According to HSE06, Na2HfCl6 (space group P2_1/c, #14) has a calculated smallest direct gap of 5.56 eV.
According to HSE06, LuBiO2Cl2 (space group P21/m) has a calculated smallest direct gap of 5.17 eV.
At the HSE06 level, chalcopyrite AgAlS2 (space group I-42d) shows a calculated smallest direct gap of 3.15 eV, a theoretical density of 3.86 g/cm3 and an E_compound − E_competing phases of -93 meV/atom. Experimentally, AgAlS2 (I-42d) has a band gap of 3.13 eV (single crystal, room-temperature gap) and a density of 3.94 g/cm³ (chalcopyrite).
At the r2SCAN+rVV10 level, α-AgGaO2 shows a calculated smallest direct gap of 2.34 eV. As measured, AgGaO2 (β, cristobalite structure, Pna21) has a band gap of 2.18 eV.
At the HSE06 level, Tl2MoSiF6 (space group Fm-3m, #225) shows a calculated smallest direct gap of 1.25 eV and a theoretical density of 5.67 g/cm3.
At the r2SCAN+rVV10 level, beta-SrCN2 (space group R-3m) shows a calculated smallest direct gap of 4.42 eV.
According to HSE06, CuIn3P2Te2 (space group P-4m2, #115) has a calculated smallest direct gap of 0.75 eV.
At the HSE06 level, HgZnMoO4 (space group F-43m, #216) shows a calculated smallest direct gap of 4.32 eV.
According to HSE06, NaSi2BO6 (space group I-4, #82) has a calculated smallest direct gap of 7.54 eV.
At the r2SCAN level, RbNb3O2N4 (space group Immm, #71) shows a calculated smallest direct gap of 1.51 eV.
According to HSE06, IrSBr (space group R-3) has a calculated smallest direct gap of 2.23 eV.
At the HSE06 level, Li2Se (space group P63mc) shows a calculated smallest direct gap of 3.89 eV.
At the HSE06 level, RbLaS2 (space group R-3m, #166) shows a calculated smallest direct gap of 3.78 eV, a theoretical density of 3.89 g/cm3 and an E_compound − E_competing phases of -154 meV/atom.
According to HSE06, AuAlS2 (space group R-3m, #166) has a calculated smallest direct gap of 3.05 eV.
At the HSE06 level, Pb2ZnF6 (space group I4/mmm, #139) shows a calculated smallest direct gap of 6.20 eV.
At the HSE06 level, Ba3BiCl3 (space group Pm-3m, #221) shows a calculated smallest direct gap of 1.55 eV.
According to HSEsol, KBa3Sn3Cl13 (space group P3, #143) has a calculated smallest direct gap of 4.53 eV, a calculated band-gap energy (incl. SOC) of 4.37 eV, a theoretical density of 3.29 g/cm3 and an E_compound − E_competing phases of 54 meV/atom.
At the HSE06 level, Li6Zr4S11 (space group C2/m, #12) shows a calculated smallest direct gap of 1.97 eV.
According to r2SCAN, PdBr2 (space group Pnnm) has a calculated smallest direct gap of 1.15 eV.
At the HSE06 level, Rb2PdI5 (space group P4/mmm) shows a calculated smallest direct gap of 0.50 eV.
According to HSE06, K3As7 (space group P2_1/m, #11) has a calculated smallest direct gap of 1.88 eV.
According to HSE06, LaLuO3 (space group C2/m) has a calculated smallest direct gap of 5.53 eV and a theoretical density of 8.16 g/cm3. When LaLuO3 (Pnma) is measured, the optical gap is 5.6 eV (at an unstated temperature, on a single crystal).
According to HSE06, LaP3O9 (space group P21/c) has a calculated smallest direct gap of 7.63 eV.
According to HSE06, TaBO4 (space group Pmmn, #59) has a calculated smallest direct gap of 5.01 eV, a calculated band-gap energy (incl. SOC) of 4.68 eV, a theoretical density of 6.12 g/cm3 and an E_compound − E_competing phases of 108 meV/atom. In experiments on TaBO4 (behierite, I41/amd), the density is 7.86 g/cm³.